Computed values

formula; space group; system; observed; theory; remark; result
Cl3IrTe6; R-3c; -; -; r2SCAN shifted to the HSE06 gap + spin-orbit coupling; -; "RI (long-wavelength limit) 3.18; ion-clamped dielectric constant 10.1; real refractive index (589 nm) 4.10; birefringence in the long-wavelength limit 0.276; birefringence at 589 nm 0.630; absorption threshold for vertical transitions at α = 1 μm⁻¹ 1.77 eV"
Ba6Sn2NF; Fm-3m; -; -; r2SCAN+rVV10; metallic, and in good metals electrons carry most of the heat; "Pugh ratio (K/G) 1.42; longitudinal acoustic velocity 3.61 km/s; v_t 2.17 km/s; mean sound speed 2.40 km/s; Debye temp. 223 K; minimum lattice thermal conductivity κ_min 0.43 W m⁻¹ K⁻¹"
N2SrTi; P4/nmm; -; -; phonons at Γ and the response to a field (r2SCAN); -; "zero-frequency dielectric constant ε(0) given to AMSET 25.2; effective polar-mode energy E_po 60 meV"
ordered Sr0.5Ca0.5ZnIn; P-3m1; -; -; r2SCAN meta-GGA; -; "free-carrier plasma frequency 3.86 eV; √⟨v_F²⟩ 7.06 ×10⁵ m/s; figure of merit ρ_0λ 24.8 ×10⁻¹⁶ Ω m²; ħω_p,min 3.75 eV; highest plasma frequency ω_p in any direction 3.91 eV; ρ × λ (best axis) 24.5 ×10⁻¹⁶ Ω m²"
Ca5Mn4O9; Cm; -; -; r2SCAN+U; -; "Mn–O nearest-neighbor distance 2.20 Å; Ca–O nearest-neighbor distance 2.31 Å"
ClCsO24Se8V4; I4; -; -; r2SCAN+U; -; "size of the V NMR quadrupolar coupling C_Q 3.22 MHz; highest nuclear quadrupole resonance frequency of vanadium 0.675 MHz; Cl-site V_zz -5.79 ×10²¹ V/m²; asymmetry parameter of the electric field gradient at Cl 0.00; size of the Cl NMR quadrupolar coupling C_Q 11.4 MHz; highest nuclear quadrupole resonance frequency of chlorine 5.72 MHz"
P2Pt5; C2/c; -; -; r2SCAN meta-GGA; -; (ρλ)_max (worst transport axis) 23.6 ×10⁻¹⁶ Ω m²
F6NbSn; C2/m; -; -; HSE06 hybrid DFT; -; calculated energy band gap 2.06 eV
BaLaSb2Se6; P2_1/c; -; -; r2SCAN+rVV10; -; "elastic stiffness constant C11 47.8 GPa; elastic stiffness constant C12 16.0 GPa; elastic stiffness constant C13 30.8 GPa; elastic stiffness constant C22 66.8 GPa; elastic stiffness constant C23 34.4 GPa; elastic stiffness constant C33 69.2 GPa"
AlInMgS4; Imma; -; -; r2SCAN meta-GGA; -; "size of the In NMR quadrupolar coupling C_Q 45.4 MHz; highest nuclear quadrupole resonance frequency of indium 7.16 MHz; Al-site V_zz -0.83 ×10²¹ V/m²; asymmetry parameter of the electric field gradient at Al 0.87; size of the Al NMR quadrupolar coupling C_Q 2.95 MHz; highest nuclear quadrupole resonance frequency of aluminum 0.795 MHz"
AcGe2PaPt2; P-3m1; -; -; r2SCAN meta-GGA; -; "Ac-site V_zz -18.1 ×10²¹ V/m²; asymmetry parameter of the electric field gradient at Ac 0.00; asymmetry parameter of the electric field gradient at Ge 0.00"
Br8Li2ReTl; P-1; -; -; r2SCAN+rVV10; -; "hull distance 65 meV per atom; crystal binding energy relative to isolated atoms 3.01 eV/atom; crystal density 5.16 g cm⁻³; SOC-corrected formation energy -0.871 eV/atom"
B2S6SnTi; R-3; -0.5% biaxial strain in the (0001) plane; -; HSEsol; -; calculated energy band gap 0.79 eV
Cs4Ga4Ge7Sn12; P-43n; temperature: 300; -; Boltzmann equation in PET-MAD, on a structure that the potential relaxed and DFT didn't; -; "isotropic average of the lattice thermal conductivity κ_l at 300 K from MLP-based BTE calculations 0.92 W m⁻¹ K⁻¹; lattice thermal conductivity (LTC) along the highest-LTC direction, MLFF-based BTE, 300 K 0.92 W m⁻¹ K⁻¹; lattice thermal conductivity along the least conductive direction at 300 K (BTE, machine-learned potential) 0.92 W m⁻¹ K⁻¹; max/min LTC anisotropy at 300 K (MLIP-BTE) 1.00; isotropic average of κ_l at 300 K in the absence of isotopic disorder (MLFF-based Boltzmann transport calculation) 0.93 W m⁻¹ K⁻¹; phonon ⟨Γ/ω⟩ at 300 K (MLIP, BTE) 4.21 %"
Ag2GeS4Sr; I222; -; -; HSE06 + spin-orbit coupling; -; S (undoped, τ ∝ 1/DOS, 900 K) -429 uV/K
dicopper selenide (Cu2Se); C2/m; -; -; r2SCAN+rVV10; -; "exfoliation energy per unit area 25.4 meV Å⁻²; E_exf 61 meV per atom; N(E_F) of the monolayer 0.16 per eV per atom; monolayer band overlap 0.21 eV; monolayer work function 4.67 eV"
beta-trisilicon tetranitride; P6_3/m; Hf_Si–P_Si center; -; HSE06 hybrid DFT; -; "total magnetisation (charge state +1) 0 μ_B; total magnetisation (charge state -1) 0 μ_B; total magnetisation (charge state -3) 0 μ_B"
Tc2Y; C2/c; -; Tc2Y (P63/mmc): volume = 18.43 Å³/atom (diffraction); r2SCAN meta-GGA; -; volume per atom 18.5 A^3/atom
CeCl6CsRb2; R3; -; -; HSE06 hybrid DFT; -; net spin moment 0.10 μB per atom
Y6In2O; Fm-3m; -; -; r2SCAN meta-GGA; -; "Y–O nearest-neighbor distance 2.42 Å; Y–In nearest-neighbor distance 3.43 Å"
Mo4Na4O16Zr; I4_1/a; -; -; r2SCAN meta-GGA; -; electron effective mass 5.50 m0
CoS4Zr2; Cm; -; -; r2SCAN meta-GGA; -; "phonon free energy F_ph(50 K) 42 meV per atom; phonon free energy F_ph(100 K) 39 meV per atom; phonon free energy F_ph(200 K) 26 meV per atom; phonon free energy F_ph(298 K) 2 meV per atom; phonon free energy F_ph(600 K) -111 meV per atom; phonon free energy F_ph(1000 K) -319 meV per atom"
NbSbO4; Pna21; -; -; r2SCAN meta-GGA; -; "mean atoms-in-molecules (AIM) basin volume for Nb 9.2 Å³; mean atoms-in-molecules (AIM) basin volume for Sb 18.8 Å³; mean atoms-in-molecules (AIM) basin volume for O 13.5 Å³"
C3Si; Pnma; -; -; r2SCAN meta-GGA; -; formation energy per atom 0.60 eV/atom
LaMoO3; Pnma; couplings: orders-hse06, transition: Néel, kelvin: 300; -; UppASD on a fit to orders in HSE06; -; "maximum spin-wave frequency at 300 K 20.4 THz; spectral width of the highest-frequency magnon peak at 300 K 1.7 THz; Néel temperature used in the spin-dynamics simulation 660 K"
ThRh4B4; P42/nmc; (101) surface, ending in half a plane of Th2B2 over Rh; -; r2SCAN meta-GGA; -; E_surf 2.22 J m⁻²
AsBaS3; P2_1/c; -; -; r2SCAN+rVV10; -; formation energy per atom -1.18 eV/atom
SrMn3(PO4)3; Imma; -; -; r2SCAN+U; -; "m_e* (DOS) 1.9 m0; CB effective density of states at 300 K 6.5e+19 per cm³; energy of the next same-spin conduction band above the lowest conduction band 0.74 eV; m_h* 8.4 m0; DOS effective mass m*_DOS (holes) 11 m0; effective DOS N_v (T = 300 K) 8.8e+20 per cm³"
CrSi2Zr; Pbam; -; -; r2SCAN meta-GGA; -; "Si–Si nearest-neighbor distance 2.36 Å; Cr–Si nearest-neighbor distance 2.42 Å; Zr–Si nearest-neighbor distance 2.74 Å"
Hf2KS4; P2/m; -; -; r2SCAN+rVV10; -; "Hf–S nearest-neighbor distance 2.54 Å; K–S nearest-neighbor distance 3.12 Å"
As4Fe; C2/m; at 600 K; -; r2SCAN meta-GGA; -; "cutoff frequency for 50% of the phonon heat transport in 100 nm grains 105 1/cm; cutoff frequency for 90% of the phonon heat transport in 100 nm grains 207 1/cm"
AuBi2Cs3Rb2; R-3m; -; -; HISS; -; calculated direct gap E_g,dir 1.480 eV